Formula	Space group	System	Theory	Remark	Result	measured
B₂AsSb	P4̄m2, no. 115	at a pressure of 4 GPa	r2SCAN	-	volume 15 Å³/atom	-
MgAl₂GeO₆	R3, no. 146	-	HSE06	-	calculated band gap 6.4 eV	-
AlCu₃	Pmmm, no. 47	fixed NiCu₃ cell	r2SCAN	doubtful	mean Fermi velocity 10.18 10⁵ m/s	-
defect chalcopyrite CdGa₂Se₄	I4̄, no. 82	fixed CdAl₂Se₄ cell	PBEsol+D3	-	calculated band gap 1.5 eV	unstrained CdGa2Se4 (I-4): band gap 2.43 eV
La₂ZnGaI	P6̄m2, no. 187	-	r2SCAN	-	volume 28 Å³/atom	-
Lu₄C₂PI	P6̄m2, no. 187	-	r²SCAN+rVV10	-	mean surface energy of the equilibrium shape 0.95 J/m²; share of the equilibrium shape on its main form of face 55 %; flatness of the equilibrium shape 2.68; elongation of the equilibrium shape 1	-
Cu₂BeO₃	P4̄m2, no. 115	-	r2SCAN	-	spin polarisation of a current along its best direction 0.0 %; largest altermagnetic splitting 0.00 eV; mean altermagnetic splitting 0.000 eV; lead of the best altermagnetic order over the best other -3.1 meV per magnetic atom	-
LaSc₃P₄	Pm3̄m, no. 221	-	PET-OMAD-S (machine-learned potential)	-	bulk modulus 72 GPa	-
SmMo6Se8	R-3	-	r2SCAN	-	formation energy -0.9 eV/atom	-
PdAuSn2	-	(10-10) film, about 15 Å thick, with Sb for the outermost Sn	PBE	-	work function 4.6 eV	-
LaZn2Al2	I4/mmm	-	r2SCAN	-	resistivity at 300 K of a square wire 8 nm wide in r2SCAN 32.9 μΩ cm	-
V7Ga	Pm-3	-	PBE	-	volume 14 Å³/atom	-
Nb	-	(110)-oriented slab, ~12 Å thick, outermost Nb replaced by Fe	WC	-	magnetic moment 0.9 μB/atom	-
WAl₅	P6₃22, no. 182	-	PBEsol	without LO-TO splitting	highest zone-center phonon 411 cm-1	-
Na2LiCo3O6	C2/m	-	PBEsol	doubtful	electron effective mass 1.21 m_e	-
InGa₃Se₄	Cm, no. 8	-	LDA	-	calculated smallest direct gap 0.357 eV	-
Li₇Al₁₂	F4̄3m, no. 216	-	r2SCAN	-	magnetic moment 0.0 μB/atom	-
BaAl₂Se₄	I422, no. 97	-	r²SCAN+rVV10	-	magnetic moment 0.0 μB/atom	-
Li₂Ti(BO₃)₂	R3̄, no. 148	-	HSE06	-	electronic permittivity 3.48; lowest optical vibration at Γ 162 cm⁻¹; highest vibration at Γ, with the longitudinal shift 1431 cm⁻¹	-
NaAsCO	R3m, no. 160	-	SCAN	-	electron effective mass 0.64 m_e	-
CaMg₂Bi₂	P3̄m1, no. 164	-	HSE06@PBE	-	calculated smallest direct gap 1.163 eV	-
TiHfC₂	P4/mmm, no. 123	-	PBEsol	-	elastic constant C13 106.8 GPa; elastic constant C33 545.4 GPa; elastic constant C44 169.0 GPa; Drude plasma energy (mean over directions) 3.517 eV; Drude plasma energy (in the basal plane) 3.494 eV; Drude plasma energy (along c) 3.562 eV	-
PrPd₂In	P6₃/mmc, no. 194	-	r²SCAN+rVV10	-	density 9.16 g/cm³; energy above competing phases -18 meV/atom; states at Fermi level 0.51 per eV per atom	-
NaTlSe2	I41/amd	-	r2SCAN	-	volume 26 Å³/atom	-